* GaPt6Fe5 (No. 71): r2SCAN formation energy relative to the convex hull 8 meV atom⁻¹, cohesive energy of the solid 5.42 eV per atom, density of states at the Fermi level 0.46 per eV per atom, band-structure Sommerfeld coefficient γ_band 13.1 mJ/(mol K²), calculated density 14.97 g/cm^3, energy of formation including the spin-orbit interaction -0.377 eV per atom
* Sc2SeS2 (No. 71): r2SCAN vibrational contribution to the entropy at 50 K 12.5 J/(mol K), vibrational contribution to the entropy at 100 K 43.0 J/(mol K), vibrational contribution to the entropy at 200 K 102.5 J/(mol K), vibrational contribution to the entropy at 298 K 145.5 J/(mol K), vibrational contribution to the entropy at 600 K 228.5 J/(mol K), vibrational contribution to the entropy at 1000 K 291.5 J/(mol K)
* BaPd2As2 (P4/mmm): r2SCAN formation energy relative to the convex hull 0.0 meV atom⁻¹, cohesive energy of the solid 4.05 eV per atom, density of states at the Fermi level 0.25 per eV per atom, band-structure Sommerfeld coefficient γ_band 3.00 mJ/(mol K²), calculated density 7.45 g/cm^3; vs experimental value: Sommerfeld coefficient 4.79 mJ/(mol K²) (from 0.45 to 5 K, from the heat capacity, on a single crystal)
* IrRu2Y3 (No. 123): r2SCAN formation energy relative to the convex hull 52 meV atom⁻¹, cohesive energy of the solid 5.84 eV per atom, density of states at the Fermi level 0.50 per eV per atom, band-structure Sommerfeld coefficient γ_band 7.08 mJ/(mol K²), calculated density 9.33 g/cm^3, energy of formation including the spin-orbit interaction -0.485 eV per atom
* Pt7Ni5 (No. 12): r2SCAN formation energy relative to the convex hull 45 meV atom⁻¹, cohesive energy of the solid 5.34 eV per atom, density of states at the Fermi level 0.92 per eV per atom, band-structure Sommerfeld coefficient γ_band 26.2 mJ/(mol K²), calculated density 16.85 g/cm^3, energy of formation including the spin-orbit interaction -0.074 eV per atom
* YLa2SrS4 (No. 10): r2SCAN formation energy relative to the convex hull 48 meV atom⁻¹, cohesive energy of the solid 5.55 eV per atom, density of states at the Fermi level 0.43 per eV per atom, band-structure Sommerfeld coefficient γ_band 8.16 mJ/(mol K²), calculated density 4.90 g/cm^3
* Y2SbAs (No. 123): r2SCAN linear CTE α_avg (300 K) 10.88 ppm/K, Grüneisen parameter at room temperature 1.593, Cp at room temperature 97.44 J/(mol K), entropy at 298.15 K 148.88 J/(mol K)
* Ti2ZrN3 (No. 71): PET-MAD corrected by r2SCAN, by thermodynamic integration latent heat of melting from a potential corrected by density functional theory 314.4 kJ/mol, ΔV/V on melting (DFT-corrected MLIP) 20.6 %, temperature of fusion (T_fus) 3091 K
* La3N2S (No. 164): r2SCAN formation energy relative to the convex hull 0.0 meV atom⁻¹, cohesive energy of the solid 5.91 eV per atom, density of states at the Fermi level 0.22 per eV per atom, band-structure Sommerfeld coefficient γ_band 3.12 mJ/(mol K²), calculated density 6.36 g/cm^3
* Al3RhSc6 (No. 11): r2SCAN formation energy relative to the convex hull 48 meV atom⁻¹, cohesive energy of the solid 4.53 eV per atom, density of states at the Fermi level 0.69 per eV per atom, band-structure Sommerfeld coefficient γ_band 16.3 mJ/(mol K²), calculated density 3.80 g/cm^3
* Sn5Ga2La4 (No. 10): a learned potential, harmonic, on a structure that the potential relaxed and DFT didn't MLIP ratio of the top to the bottom of the first phonon gap (1 if gapless) 1.12, ZPE (MLIP) 20.9 meV atom⁻¹, S_vib (298 K, MLIP) 471 J/(mol K)
* BaSrAg (C2/m): r2SCAN formation energy relative to the convex hull 36 meV atom⁻¹, cohesive energy of the solid 2.40 eV per atom, density of states at the Fermi level 0.94 per eV per atom, band-structure Sommerfeld coefficient γ_band 6.69 mJ/(mol K²), calculated density 4.55 g/cm^3
* Cu2Be2GeO5 (Ibam): PET-MAD, harmonic, at constant volume, on a structure that the potential relaxed and DFT didn't MLIP harmonic CV(298 K) 166 J/(mol K)
* CoZnMgF6 (No. 163): r2SCAN+U constant-volume heat capacity at 50 K 25.2 J/(mol K), constant-volume heat capacity at 100 K 81.0 J/(mol K), constant-volume heat capacity at 200 K 158.4 J/(mol K), constant-volume heat capacity at 298 K 189.9 J/(mol K), constant-volume heat capacity at 600 K 215.1 J/(mol K), constant-volume heat capacity at 1000 K 220.5 J/(mol K)
* PtTe2F (No. 12): r2SCAN+rVV10 constant-volume heat capacity at 50 K 35.2 J/(mol K), constant-volume heat capacity at 100 K 68.8 J/(mol K), constant-volume heat capacity at 200 K 89.2 J/(mol K), constant-volume heat capacity at 298 K 94.4 J/(mol K), constant-volume heat capacity at 600 K 98.4 J/(mol K), constant-volume heat capacity at 1000 K 99.2 J/(mol K)
* Ti3Co5 (Cmmm), +0.5% uniaxial strain along [001]: PBEsol+DMFT electronic specific-heat coefficient γ 20.904 mJ/(mol K²)
* YRh5P2 (Immm): r2SCAN formation energy relative to the convex hull 29 meV atom⁻¹, cohesive energy of the solid 5.68 eV per atom, density of states at the Fermi level 0.55 per eV per atom, band-structure Sommerfeld coefficient γ_band 10.48 mJ/(mol K²), calculated density 9.11 g/cm^3
* In3Co3Pd2 (No. 189): PBEsol+DMFT electronic specific-heat coefficient γ 239.76 mJ/(mol K²)
* Ta2TiSi3C6 (P3m1), +1% biaxial strain in the (11-20) plane: PBEsol+DMFT electronic specific-heat coefficient γ 14.89 mJ/(mol K²)
* Ti4Ag5Au (Amm2): PBEsol+DMFT electronic specific-heat coefficient γ 49.48 mJ/(mol K²)
* Cu3CoSc4 (No. 123): r2SCAN formation energy relative to the convex hull 1 meV atom⁻¹, cohesive energy of the solid 4.35 eV per atom, density of states at the Fermi level 0.61 per eV per atom, band-structure Sommerfeld coefficient γ_band 11.44 mJ/(mol K²), calculated density 5.36 g/cm^3
* B2 HfRu (No. 221): r2SCAN linear CTE α_avg (300 K) 6.121 ppm/K, Grüneisen parameter at room temperature 1.646, Cp at room temperature 48.10 J/(mol K), entropy at 298.15 K 66.76 J/(mol K)
* CsCl-type ZrRu: PBEsol+DMFT electronic specific-heat coefficient γ 1.318 mJ/(mol K²)
* U2KSe6 (No. 71): r2SCAN+rVV10 formation energy relative to the convex hull 0.0 meV atom⁻¹, cohesive energy of the solid 4.60 eV per atom, density of states at the Fermi level 0.12 per eV per atom, band-structure Sommerfeld coefficient γ_band 2.43 mJ/(mol K²), calculated density 6.73 g/cm^3, energy of formation including the spin-orbit interaction -1.365 eV per atom
* ScNi2P2 (P4/nmm): r2SCAN formation energy relative to the convex hull 80 meV atom⁻¹, cohesive energy of the solid 4.96 eV per atom, density of states at the Fermi level 0.34 per eV per atom, band-structure Sommerfeld coefficient γ_band 3.95 mJ/(mol K²), calculated density 5.63 g/cm^3
* Cu7SrO12 (No. 204): r2SCAN formation energy relative to the convex hull 58 meV atom⁻¹, cohesive energy of the solid 4.00 eV per atom, density of states at the Fermi level 0.40 per eV per atom, band-structure Sommerfeld coefficient γ_band 19.0 mJ/(mol K²), calculated density 6.29 g/cm^3
* bulk Cu5Sn4: r2SCAN relative volume of formation -6.04 %, heat of formation -25.38 kJ/mol, E_hull (compound itself excluded from the hull) 14.4 kJ/mol
* Fe5Mn3Ca5Sr3O24 (No. 1): r2SCAN+U formation energy relative to the convex hull 28 meV atom⁻¹, density of states at the Fermi level 0.12 per eV per atom, band-structure Sommerfeld coefficient γ_band 11.2 mJ/(mol K²), calculated density 4.92 g/cm^3
* FeB-type MnB (Pnma): PBEsol+DMFT electronic specific-heat coefficient γ 19.544 mJ/(mol K²); vs experimental value: Sommerfeld coefficient 5.48 mJ/(mol K²)
* AuPd2Ti (No. 59): r2SCAN formation energy relative to the convex hull 5 meV atom⁻¹, cohesive energy of the solid 4.65 eV per atom, density of states at the Fermi level 0.50 per eV per atom, band-structure Sommerfeld coefficient γ_band 4.72 mJ/(mol K²), calculated density 12.29 g/cm^3, energy of formation including the spin-orbit interaction -0.583 eV per atom
* Gd6CoTe2 (P-62m), -3% uniaxial strain along [0001], other dimensions held: PBEsol+DMFT electronic specific-heat coefficient γ 20.007 mJ/(mol K²)
* Ga2Sm3 (No. 140): r2SCAN density of states at the Fermi level 0.44 per eV per atom, band-structure Sommerfeld coefficient γ_band 5.15 mJ/(mol K²), calculated density 7.37 g/cm^3